Q: What does PBEsol give for TaNbC2 (P-3m1)?
A: The bulk modulus K is 302 GPa.

Task: estimate the r2SCAN result for Zr3N4 (P4/mmm, tetragonal).
Answer: volume 13 Å³ per atom
As measured, Zr3N4 (I-43d) has a volume of 10.94 Å³/atom (diffraction).

Task: estimate the rev-vdW-DF2 result for AgCO3 (Pmn21).
Answer: volume 15 Å³ per atom

Task: estimate the r2SCAN result for TaMo4Sb4 (I4/m, tetragonal).
Answer: volume 20 Å³ per atom

Task: estimate the Boltzmann equation in PET-MAD, on a structure that the potential relaxed and DFT didn't result for ThP2Se6 (P4_2/m, tetragonal) (temperature: 300).
Answer: coherence (tunnelling) conductivity normalised to total κ_L at 300 K (BTE, MLIP force constants) 6 %, relative weight of the four-phonon channel in the scattering of phonons that carry heat, from MLIP-based Boltzmann transport at 300 K 10 % and cutoff MFP giving half of the total lattice thermal conductivity at 300 K by the BTE with a machine-learned force field 44.2 nm

Task: estimate the PBE result for Ni3Ga4 (C2/m, monoclinic).
Answer: minimum atomic pair distance r_min 2.426 angstrom

Q: What does r2SCAN give for Na3Fe4O8 (P-4)?
A: The volume is 14 Å³ per atom.

Q: What does HSE06 give for Y2O2S (P63/mmc)?
A: The calculated minimum direct band gap is 4.17 eV.

Task: estimate the GW (G₀W₀@PBE) result for B2PSb (R3m, rhombohedral) (biaxial ε_∥ = +1%, (0001) plane).
Answer: calculated band gap 0.9 eV

Task: estimate the PBEsol result for fluorite-type AuGa2 (biaxial ε_∥ = +3%, (001) plane).
Answer: electron-phonon resistivity at 300 K 10 μΩ-cm
When unstrained AuGa2 (Fm-3m) is measured, the resistivity is 12.9 μΩ cm (293 K, quoted from Jan and Pearson).

Q: What does r2SCAN give for HfPtGe (Pnma) (remark: only rough, in a semimetal)?
A: The middle principal plasma frequency normalised by the highest is 0.77.

Q: What does PBEsol give for L12 LaPd3 (Pm-3m, cubic) (biaxially strained by -3.6% in the (001) plane, cell otherwise fixed)?
A: The electron-phonon resistivity at 300 K is 6 μΩ-cm.

Task: estimate the r2SCAN result for KHgSb (P6_3/mmc, hexagonal).
Answer: volume 35 Å³ per atom

Task: estimate the HSE06 result for Rb6(TeO3)TeF2 (P3m1).
Answer: calculated minimum direct band gap 3.02 eV

Q: What does HSE06 give for TlCu3O2 (P-3m1, trigonal)?
A: The E_f is -0.5 eV atom⁻¹.

Q: What does r2SCAN+U+rVV10 give for K2Mn3Br2Cl6 (R-3m) (remark: the magnetic order is undecided)?
A: The site magnetic moment (max.) is 4.50 μ_B, the magnetisation μ_0M is 0.00 T and the energy of the lowest non-ferromagnetic order relative to the ferromagnetic state is 0.0 meV per magnetic atom.

Task: estimate the LDA result for a nanosheet of Sn2SSe (Amm2, orthorhombic) (2 monolayers).
Answer: cleavage energy E_cl 0.4 J/m^2

Task: estimate the revTPSS result for Ta3AlSi2C5 (Cm, monoclinic).
Answer: density of states within about 0.4 eV of the Fermi energy 0.173 states/eV per atom

Q: What does r2SCAN give for LiLaSnGe (Cmcm)?
A: The calculated band gap is 0.0 eV.

Task: estimate the r2SCAN+rVV10 result for NiZr2S4 (Cm, monoclinic).
Answer: net spin moment 0.0 μB per atom

Task: estimate the r2SCAN result for PrIr4B4 (P4_2/n, tetragonal).
Answer: calculated density 13.52 g cm⁻³, decomposition energy (negative if stable) -31 meV/atom and density of states at the Fermi energy 0.26 per eV per atom

Task: estimate the r2SCAN result for Lu2ZnTiO6 (R3).
Answer: volume 12 Å³ per atom

Task: estimate the HSE06 result for LiHgSI (Pna2_1, orthorhombic).
Answer: calculated minimum direct band gap 3.49 eV and calculated energy gap including spin-orbit interaction 3.29 eV

Q: What does HSE03 give for InB2N2P (P3m1)?
A: The calculated band gap is 1.0 eV.